In experiments on Li2ZnCl4 (Fd-3m), the volume is 19.77 Å³/atom (diffraction). At the r²SCAN level, spinel Li₂ZnCl₄ shows a mean atomic volume of 19.6 Å^3/atom. At the r²SCAN level, Sr₂Cu(OH)₆ (#14) shows a maximal altermagnetic spin-splitting energy of 0.09 eV, a mean altermagnetic band splitting of 0.014 eV and an energy of the lowest non-altermagnetic order relative to the lowest altermagnetic order of 0.0 meV per magnetic atom. At the GGA-PBE level, K₅NaSe₃ (#189) (at 1.5 gigapascals) shows a (V − V_0)/V_0 of -10.50 %. As measured, Tl4PbTe3 (I4/mcm) has a band gap of 0.19 eV (tetragonal, single crystal, ellipsometry / UV-vis diffuse reflectance). At the HSE level, Tl₄PbTe₃ (#140) shows a calculated E_g^dir of 0.37 eV. According to r²SCAN, Co₅Ni (#164) has a formation energy of 0.01 eV atom⁻¹. At the r2SCAN+U level, Sr₃Cr₂O₅ (#71) shows a maximum local moment m_max of 2.80 μB, a net magnetization of 0.00 T and a FM stabilisation energy against the most favourable competing order of -237 meV per magnetic atom. According to LDA, a two-dimensional crystal of HfSSe (#156) (3L) has a cleavage energy E_cl of 0.22 J m-2. According to GGA-PBEsol, Li₃GaF₆ (#12) has a formation energy of -2.83 eV atom⁻¹. At the r²SCAN level, K₂Pd₃Se₄S₂ (#12) shows a net magnetization of 0.00 Bohr magnetons per atom. At the r²SCAN level, OsSbS (#14) shows a formation energy of -0.33 eV atom⁻¹. As measured, TlNO2 (CsCl type, Pm-3m) has a density of 5.7 g/cm³ (single crystal, displacement in xylene). According to GGA-PBEsol, TlNO2 (P31) has a density of 5.56 g cm⁻³. At the r²SCAN level, KLi₂As (#194) shows a density of 2.21 g cm⁻³, an E_hull (compound itself excluded from the hull) of 16 meV per atom and an energy of cohesion of 2.42 eV atom⁻¹. At the r²SCAN level, delafossite AgAlO₂ (#166) shows a density of 6.29 g cm⁻³, an E_hull (compound itself excluded from the hull) of -59 meV per atom and an energy of cohesion of 5.22 eV atom⁻¹. According to GGA-PBE, CsAu₂Ge₂ (#63) has a net magnetization of 0.00 Bohr magnetons per atom. At the r²SCAN level, EuDy2S4 (Pnma) shows a mean atomic volume of 23.9 Å^3/atom. According to HSE06@PBE, LuOF (#166) has a calculated smallest direct gap of 7.280 eV. According to r²SCAN, Mg2InO2(BO3) (Pbam) has a net magnetization of 0.00 Bohr magnetons per atom. At the HSE06@PBE level, GaBNP (#156) (biaxially strained by +3% in the (0001) plane, cell otherwise fixed) shows a calculated E_g of 1.11 eV. According to revPBE, Sn₄Ge₃ (#12) has a calculated E_g of 0.00 eV. At the rev-vdW-DF2 level, ordered CdS₀.₅Te₀.₅ (#115) shows a conduction-band effective mass of 0.05 mₑ. In experiments on YS (Fm-3m), the volume is 20.65 Å³/atom (diffraction). According to GGA-PBE, rock-salt YS has a mean atomic volume of 21.1 Å^3/atom. At the r2SCAN+U level, Rb5Co2F12 (P4/m) (remark: the magnetic order is undecided) shows a net magnetization of 0.26 Bohr magnetons per atom. At the DD-RSH-CAM with spin-orbit coupling level, Bi2OS2 (P4/nmm) shows a calculated DD-RSH-CAM minimum direct gap minus fundamental gap of 0.00 eV. According to GGA-PBE, cubic KTaO₃ ((001) in-plane biaxial strain of -2.4%) (remark: doubtful) has a hole effective mass (harmonic mean over directions) of 1.422 mₑ. Experiment gives MgTe (P63mc) a volume of 33.00 Å³/atom (diffraction). According to HSE, MgTe (#216) has a mean atomic volume of 33.8 Å^3/atom. According to r²SCAN, K5Mo3Re8O31 (Amm2) has a density of 7.08 g cm⁻³, an E_hull (compound itself excluded from the hull) of 48 meV per atom, an energy of cohesion of 5.54 eV atom⁻¹ and a total DOS at the Fermi energy of 0.22 per eV per atom. At the r2SCAN+rVV10 level, K₂TcBr₆ (#14) shows a maximal altermagnetic spin-splitting energy of 0.06 eV, a mean altermagnetic band splitting of 0.009 eV and an energy of the lowest non-altermagnetic order relative to the lowest altermagnetic order of 0.5 meV per magnetic atom. At the GGA-PBE level, RbSbCl6 (R-3) shows a density of 2.59 g cm⁻³, an E_hull (compound itself excluded from the hull) of 12 meV per atom and an energy of cohesion of 2.60 eV atom⁻¹. According to LDA, AuCu3-type ScIn3 (Pm-3m) (remark: doubtful) has a mean Fermi speed of 6.414 10⁵ m/s. According to r²SCAN, Cs2HgNiBr6 (P-6m2) has a net magnetization of 0.00 Bohr magnetons per atom. According to r²SCAN, SrFeN2 (I-42d) has a net magnetization of 0.00 Bohr magnetons per atom. At the r2SCAN+rVV10 level, ordered ZrSe₂.₅S₀.₅ (#2) shows a net magnetization of 0.00 Bohr magnetons per atom.